Simulation summary

Compound & Symmetry & System & measured & Functional & Result \\
\hline
Cr$_2$Rh$_5$Ir & Amm2 & - & - & r2SCAN & formation energy relative to the convex hull 25 meV per atom; E$_{coh}$ per atom 5.31 eV per atom; DOS at the Fermi level 0.97 per eV per atom; Sommerfeld parameter γ from the bare DOS at E$_F$ 18.24 mJ/(mol K²); calculated density 12.43 g/cm³; E$_{form}$ (SOC) -0.146 eV per atom \\
MnGa$_4$ & Im-3m & - & Sommerfeld coefficient = 9.15 mJ/(mol K²) (at low temperatures, by relaxation calorimetry, on several crystals glued together) & PBEsol+DMFT & electronic specific-heat coefficient γ 19.120 mJ/(mol K²) \\
PdCo$_8$ & I4/mmm & (001) in-plane biaxial strain of +1% & - & PBEsol+DMFT & electronic specific-heat coefficient γ 170.82 mJ/(mol K²) \\
Fe$_3$Al$_2$Si & P-3m1 & (0001) in-plane biaxial strain of -1% & - & PBEsol+DMFT & electronic specific-heat coefficient γ 20.760 mJ/(mol K²) \\
Zr$_3$O$_2$ & R-3c & - & - & r2SCAN & formation energy relative to the convex hull 64 meV per atom; E$_{coh}$ per atom 6.84 eV per atom; DOS at the Fermi level 0.16 per eV per atom; Sommerfeld parameter γ from the bare DOS at E$_F$ 1.90 mJ/(mol K²); calculated density 7.06 g/cm³ \\
Tb$_2$Fe$_2$CSi$_2$ & C2/m & (010) surface plane, film thickness 7.8 Å & - & PBEsol+DMFT & electronic specific-heat coefficient γ 15.190 mJ/(mol K²) \\
Zr2Pt & I4/mcm & - & - & r2SCAN & formation energy relative to the convex hull 0.0 meV per atom; E$_{coh}$ per atom 6.51 eV per atom; DOS at the Fermi level 0.99 per eV per atom; Sommerfeld parameter γ from the bare DOS at E$_F$ 6.99 mJ/(mol K²); calculated density 10.29 g/cm³; E$_{form}$ (SOC) -0.828 eV per atom \\
CaCuGa & Imm2 & - & - & r2SCAN & formation energy relative to the convex hull 7 meV per atom; E$_{coh}$ per atom 3.32 eV per atom; DOS at the Fermi level 0.49 per eV per atom; Sommerfeld parameter γ from the bare DOS at E$_F$ 3.45 mJ/(mol K²); calculated density 4.95 g/cm³ \\
MgTiZn & P4/nmm & lattice parameters set to MgHfZn values & - & PBEsol+DMFT & electronic specific-heat coefficient γ 6.015 mJ/(mol K²) \\
TaFe$_2$Ni$_2$Zn & Imm2 & m/n superlattice, m = 1, n = 1 & - & PBEsol+DMFT & electronic specific-heat coefficient γ 29.004 mJ/(mol K²) \\
Sr$_8$Ag$_2$N & C2/m & - & - & r2SCAN+rVV10 & formation energy relative to the convex hull 58 meV per atom; E$_{coh}$ per atom 2.66 eV per atom; DOS at the Fermi level 0.56 per eV per atom; Sommerfeld parameter γ from the bare DOS at E$_F$ 14.5 mJ/(mol K²); calculated density 3.53 g/cm³ \\
TiTcBe₄ & F-43m, #216 & - & - & r2SCAN & formation energy relative to the convex hull 0.0 meV per atom; E$_{coh}$ per atom 4.80 eV per atom; DOS at the Fermi level 0.61 per eV per atom; Sommerfeld parameter γ from the bare DOS at E$_F$ 8.70 mJ/(mol K²); calculated density 4.94 g/cm³ \\
SrLaMgRuO6 & Pc & - & - & r2SCAN, quasi-harmonic to first order, at constant pressure, with the electrons' part, if any & heat capacity at constant pressure at 300 K (r2SCAN) 200 J/(mol K) \\
low cristobalite (SiO$_2$) & - & - & heat capacity = 45 J/(mol K) (low cristobalite, 298 K) & r2SCAN & constant-volume heat capacity (Cv, 50 K) 6.6 J/(mol K); constant-volume heat capacity (Cv, 100 K) 15.9 J/(mol K); constant-volume heat capacity (Cv, 200 K) 32.7 J/(mol K); constant-volume heat capacity (Cv, 298 K) 44.1 J/(mol K); constant-volume heat capacity (Cv, 600 K) 62.1 J/(mol K); constant-volume heat capacity (Cv, 1000 K) 69.6 J/(mol K) \\
Pd$_5$AgTe & P4/mmm & - & - & r2SCAN & formation energy relative to the convex hull 3 meV per atom; E$_{coh}$ per atom 3.85 eV per atom; DOS at the Fermi level 0.38 per eV per atom; Sommerfeld parameter γ from the bare DOS at E$_F$ 6.30 mJ/(mol K²); calculated density 10.61 g/cm³; E$_{form}$ (SOC) -0.180 eV per atom \\
Ca$_2$Ir$_5$InSi$_2$ & P4/mbm & - & - & r2SCAN & formation energy relative to the convex hull 86 meV per atom; E$_{coh}$ per atom 5.82 eV per atom; DOS at the Fermi level 0.29 per eV per atom; Sommerfeld parameter γ from the bare DOS at E$_F$ 6.9 mJ/(mol K²); calculated density 12.11 g/cm³; E$_{form}$ (SOC) -0.641 eV per atom \\
FeS & P4/nmm & -2% [100] uniaxial strain & FeS (P4/nmm): Sommerfeld coefficient = 3.8 mJ/(mol K²) (from 0.4 to 15 K, from the heat capacity, on crystals) & PBEsol+DMFT & electronic specific-heat coefficient γ 3.140 mJ/(mol K²) \\
12R-Cs$_2$NaFeF$_6$ & - & - & - & r2SCAN+U & constant-volume heat capacity (Cv, 50 K) 71 J/(mol K); constant-volume heat capacity (Cv, 100 K) 136 J/(mol K); constant-volume heat capacity (Cv, 200 K) 199 J/(mol K); constant-volume heat capacity (Cv, 298 K) 223 J/(mol K); constant-volume heat capacity (Cv, 600 K) 242 J/(mol K); constant-volume heat capacity (Cv, 1000 K) 247 J/(mol K) \\
La3Mg2Ag3 & P63/mcm & - & - & r2SCAN & formation energy relative to the convex hull 29 meV per atom; E$_{coh}$ per atom 3.22 eV per atom; DOS at the Fermi level 0.81 per eV per atom; Sommerfeld parameter γ from the bare DOS at E$_F$ 15.20 mJ/(mol K²); calculated density 6.16 g/cm³ \\
Ti$_9$C$_4$O$_2$ & P-3c1 & - & - & r2SCAN & formation energy relative to the convex hull 91 meV per atom; E$_{coh}$ per atom 6.52 eV per atom; DOS at the Fermi level 0.69 per eV per atom; Sommerfeld parameter γ from the bare DOS at E$_F$ 24.4 mJ/(mol K²); calculated density 4.86 g/cm³ \\
double perovskite Ba$_2$NiWO$_6$ & - & - & - & r2SCAN, quasi-harmonic to first order, at constant pressure, with the electrons' part, if any & heat capacity at constant pressure at 300 K (r2SCAN) 205 J/(mol K) \\
MnRhTeO$_6$ & P-31c & - & - & r2SCAN+U & constant-volume heat capacity (Cv, 50 K) 19.8 J/(mol K); constant-volume heat capacity (Cv, 100 K) 61.2 J/(mol K); constant-volume heat capacity (Cv, 200 K) 128.7 J/(mol K); constant-volume heat capacity (Cv, 298 K) 167.4 J/(mol K); constant-volume heat capacity (Cv, 600 K) 207.0 J/(mol K); constant-volume heat capacity (Cv, 1000 K) 217.8 J/(mol K) \\
KReBr$_6$ & C2/c & - & - & r2SCAN+rVV10 & formation energy relative to the convex hull 16 meV per atom; E$_{coh}$ per atom 3.01 eV per atom; DOS at the Fermi level 0.35 per eV per atom; Sommerfeld parameter γ from the bare DOS at E$_F$ 6.56 mJ/(mol K²); calculated density 4.82 g/cm³; E$_{form}$ (SOC) -0.774 eV per atom \\
Cd$_3$MnO$_4$ & Pm-3m & element: O & - & r2SCAN+U, harmonic, at constant volume & phonon heat capacity at 298 K in the harmonic approximation (r2SCAN+U) 176.8 J/(mol K) \\